Task: estimate the revTPSS result for otavite (CdCO3) (R-3c).
Answer: bulk modulus 97 GPa
Experiment gives it a bulk modulus of 97 GPa (calcite structure, powder, 300 K, high-pressure energy-dispersive XRD).

Q: What does DFT (r2SCAN) give for TiGeSi (C2/c)?
A: The plasma energy is 5.2 eV, the root mean square Fermi speed is 0.65 ×10⁶ m/s, the states of both spins at Fermi level is 0.36 per eV per atom, the electron phonon coupling lambda is 0.32, the transport electron phonon coupling is 0.33 and the phonon energy below which half of the transport coupling lies is 27 meV.